DFT results

r2SCAN meta-GGA run on Eu2SiO4(CO3) [P-1] finished: effective density of valence states at 300 K = 1.6e+20 per cm³, distance to the next valence band of its spin = 0.03 eV, distance to the valence top of the other spin = 0.20 eV
WC run on D022 VPt₃ [I4/mmm] finished: magnetic moment = 0.14 μB per atom; vs observed: saturation moment per atom = 0.025 μB (4.2 K, high-field magnetization to 150 kOe)
r2SCAN meta-GGA run on YMg₂Sn₃ [Cmmm] finished: elastic constant (C44) = 12.8 GPa, elastic constant (C55) = 24.1 GPa, elastic constant (C66) = 27.5 GPa
DFT (PBEsol) run on AgInSn [Ima2] finished: phonon-limited resistivity at 300 K = 15.7 μΩ cm
r2SCAN meta-GGA run on Sc₂RhGa₃ [Fmmm] finished: formation energy = -0.79 eV per atom
r²SCAN with HSE06 band edges run on chalcopyrite silver gallium sulfide finished: p type limit above valence band = -0.15 eV, n type limit below conduction band = 0.61 eV
r2SCAN meta-GGA run on KLiPuS3 [Cmcm] finished: formation energy = -1.72 eV per atom
r2SCAN meta-GGA run on BaAlGeH [P3m1] finished: mean Bader charge (Ba) = 1.30 e, mean Bader charge (Al) = 1.74 e, mean Bader charge (Ge) = -2.22 e, mean Bader charge (H) = -0.82 e
r²SCAN shifted to the HSE06 gap run on Cu4(PO4)3 [P-1] finished: calculated onset above band gap = 0.00 eV, onset of direct absorption at 10 per μm = 1.62 eV, direct absorption at 589 nm = 17 per μm, efficiency of an ideal solar cell 0.5 μm thick by direct absorption = 31.5 %
HSE06 hybrid DFT run on MoSeS [P6₃/mmc], random mixed crystal finished: calculated band gap with spin-orbit coupling = 1.44 eV, calculated least direct gap = 1.92 eV, calculated gap bowing = -0.02 eV; vs observed: MoSeS (Janus 1H monolayer, P3m1): optical gap = 1.75 eV (monolayer, 77 K, photoluminescence)
TASK run on PuRh₂Si₂ [I4/mmm] (remark: not the ground state) finished: magnetic moment = 1.15 μB per atom
r2SCAN meta-GGA run on Nd₂(SO₄)₃ (neodymium sulfate) [C2/c] finished: vibrational free energy (50 K) = 92 meV/atom, vibrational free energy (100 K) = 90 meV/atom, vibrational free energy (200 K) = 80 meV/atom, vibrational free energy (298 K) = 63 meV/atom, vibrational free energy (600 K) = -18 meV/atom, vibrational free energy (1000 K) = -177 meV/atom